- lanthanum copper bismuth antimonide La<sub>3</sub>Cu<sub>3</sub>BiSb<sub>3</sub> in C2: AMSET without the carriers' screening of phonons (r2SCAN's bands fitted to HSE06's, with spin-orbit coupling) AMSET hole drift mobility at T = 900 K 44 cm² V⁻¹ s⁻¹, peak thermoelectric power factor (PF) for holes calculated with AMSET at 900 K 60.4 μW/(cm K²), thermoelectric power from AMSET for 10¹⁹ holes/cm³ at 900 K 5 uV/K, maximum p-type thermoelectric figure of merit at 900 K (assumed κ<sub>L</sub>) 1.63, hole drift mobility along the second-best axis at T = 900 K from AMSET 46 cm² V⁻¹ s⁻¹, polar optical phonon scattering rate of holes in the pure crystal at 900 K 45.9 per ps
- CdI2 on GaS: r2SCAN+rVV10 E<sub>b</sub> 10.72 meV Å⁻², interfacial distance 3.616 angstrom, interface dipole (ID) -0.021 eV
- amorphous SiC:H (26 at.% Si, 56 at.% C and 18 at.% H, 2.434 g/cm3): r2SCAN+rVV10 (remark: a learned potential made the glass; this method failed its lab check; its conductivities tend to be low) κ<sub>AF</sub> at 300 K 1.00 W m⁻¹ K⁻¹, thermal diffusivity α at 300 K 0.511 mm²/s
- TlSrI3 in Cmcm: r2SCAN+rVV10 number of electrons in occupied 6s states per Tl atom 2.0, VBM-referenced center of mass of the occupied Tl 6s partial DOS -3.69 eV, number of electrons in occupied 6p states per Tl atom 0.9, number of electrons in occupied 5p states per I atom 5.6, VBM-referenced center of mass of the occupied I 5p partial DOS -1.12 eV
- EuZnAsF in P4/nmm: r2SCAN electric field gradient V<sub>zz</sub> at F 0.60 ×10²¹ V/m², η of the EFG at F 0.03
- germanous oxide in Pca2<sub>1</sub>, Ge-site Ga (GaGe): HSE06 (remark: further charges may be stable) (0/−) defect level above the top of the valence band 0.86 eV, (0/−) defect level below the bottom of the conduction band 1.86 eV
- intermetallic MgNbNiIr in F-43m: r2SCAN volume 14.9 Å^3/atom
- scandium titanium nitride Sc<sub>3</sub>TiN<sub>4</sub> in Cmmm: r2SCAN enthalpy of formation -2.12 eV/atom
- intermetallic LaPtCuSn<sub>2</sub> in P4/nmm: r2SCAN mean atoms-in-molecules (AIM) charge on La 1.60 e, mean atoms-in-molecules (AIM) charge on Pt -1.52 e, mean atoms-in-molecules (AIM) charge on Cu -0.38 e, mean atoms-in-molecules (AIM) charge on Sn 0.15 e
- BaUTeO<sub>6</sub> in P-31c: r2SCAN average Bader volume per Ba atom 26.7 Å^3, average Bader volume per U atom 14.9 Å^3, average Bader volume per Te atom 14.3 Å^3, average Bader volume per O atom 17.4 Å^3
- copper rhodium oxide CuRhO<sub>2</sub> in P6<sub>3</sub>/mmc: r2SCAN+U volume 11.7 Å^3/atom; vs observed: CuRhO2 (R-3m): volume 11.71 Å³/atom (diffraction)
- Ba<sub>2</sub>Ca<sub>2</sub>BiPO in I4mm: r2SCAN+rVV10 (remark: without LO-TO splitting) highest-frequency Γ mode without LO–TO splitting 308 cm⁻¹